First-principles data

With DFT-LDA, we obtain for fluorite-type HgF₂ an atomic volume of 13.6 Å³ per atom. When HgF2 (Fm-3m) is measured, the volume is 14.17 Å³/atom (diffraction).
With r2SCAN meta-GGA, we obtain for SrSn (space group Cmcm) an atomic volume of 34.9 Å³ per atom. Experimentally, it has a volume of 34.25 Å³/atom (diffraction).
Calculations on U2Si (space group P-3m1) with r2SCAN meta-GGA yield an atomic volume of 20.5 Å³ per atom.
Calculations on SrPtRh₂O₆ (space group C2/c) with r2SCAN meta-GGA yield an atomic volume of 14.0 Å³ per atom.
With r2SCAN+rVV10, we obtain for Li₅Cu₂Ge₂ (space group P-3m1) an atomic volume of 13.3 Å³ per atom.
With r2SCAN meta-GGA, we obtain for Cr₅O₈ (space group F-43m) an atomic volume of 10.7 Å³ per atom.
With DFT (PBE), we obtain for ε-ZrH₂ an atomic volume of 9.2 Å³ per atom. In the lab, it shows a volume of 9.09 Å³/atom (diffraction).
Calculations on wurtzite CoO (space group P63mc) with r2SCAN+U+rVV10 yield an atomic volume of 11.8 Å³ per atom. Experiment gives CoO (Fm-3m) a volume of 9.65 Å³/atom (diffraction).
With PBE+D4, we obtain for hexagonal close-packed K (remark: doubtful: the cell may not be fully relaxed) an atomic volume of 72.6 Å³ per atom. In experiments on K (Im-3m), the volume is 75.62 Å³/atom (diffraction).
Calculations on MnFeSi (space group P-3m1) with r2SCAN meta-GGA yield an atomic volume of 11.7 Å³ per atom.
With r2SCAN meta-GGA, we obtain for CsCdAs (space group P63/mmc) an atomic volume of 35.2 Å³ per atom.
Calculations on KIO3 (space group R3m) with r2SCAN meta-GGA yield an atomic volume of 28.6 Å³ per atom. When KIO3 (P1) is measured, the volume is 17.76 Å³/atom (diffraction).